## monoclinic Sn$_4$Ge$_2$S$_3$Te$_3$ (space group P2/m, #10), at a pressure of 3 GPa
DFT-PBEsol results
computed E$_g$: 0.00 eV

## La10Al5Br4 (space group I4/mcm)
r2SCAN+rVV10 results
computed E$_g$: 0.00 eV

## ferroelectric NaNO$_2$, at a pressure of 2.5 GPa
HSE06@PBE results
computed E$_g$: 4.29 eV
measured: NaNO2 (Imm2) at ambient pressure: optical gap = 3.14 eV (293.15 K, optical absorption edge)

## NaBrO3 (space group P213)
vdW-DF-cx results
computed E$_g$: 4.49 eV
measured: optical gap = 4.85 eV (single crystal, fundamental absorption, indirect transitions, optical absorption)

## orthorhombic LiTlSm$_2$S$_4$ (space group Cmcm, #63)
DFT-HSE06 results
remark: 4f levels left out
computed E$_g$: 2.19 eV

## rhombohedral Li$_7$NbO$_6$ (space group R3, #146)
DFT-HSE06 results
computed E$_g$: 5.36 eV

## hexagonal TaAuCo (space group P6$_3$/mmc, #194)
DFT-HSE06 results
computed E$_g$: 0.00 eV

## LiRuCl6 (space group C2/m)
r2SCAN+rVV10 results
computed E$_g$: 0.69 eV

## SrCl2 (space group P-3m1)
HSE06+D3(BJ) results
computed E$_g$: 6.47 eV
measured: SrCl2 (Fm-3m): band gap = 7.5 eV (Cl K and L2)

## (100) monoclinic NbW$_4$Mo surface (space group C2/m, #12), film thickness 7.8 Å
DFT-HSE06 results
computed E$_g$: 0.00 eV

## orthorhombic Hf$_4$PdZn (space group Cmmm, #65)
DFT-r2SCAN results
computed E$_g$: 0.00 eV

## orthorhombic Rb$_2$P$_2$S$_6$ (space group Immm, #71)
r2SCAN+rVV10 results
computed E$_g$: 1.98 eV